{"compound": "ordered Cd0.5Zn0.5S0.5Se0.5", "space_group": "P3m1", "system": "(0001) biaxial strain, ε_∥ = -2.4%, ε_⊥ = 0", "method": "PBEsol", "theoretical band gap [eV]": 1.16, "lab value": "Cd0.5Zn0.5S0.5Se0.5 (wurtzite, P63mc): band gap 2.45 eV (film, 300 K, optical transmission)"}
{"compound": "PbxCd1−xSe (x = 0.943)", "space_group": "Fm-3m", "system": "substitutionally disordered alloy", "method": "HSE06", "theoretical band gap [eV]": 0.91}
{"compound": "Cu3TaTeS3", "space_group": "R3m", "method": "HSE06", "theoretical band gap [eV]": 2.43}
{"compound": "CuAg2NiO4", "space_group": "P2/m", "system": "(001) plane strained biaxially by -1%", "method": "r2SCAN", "theoretical band gap [eV]": 0.00}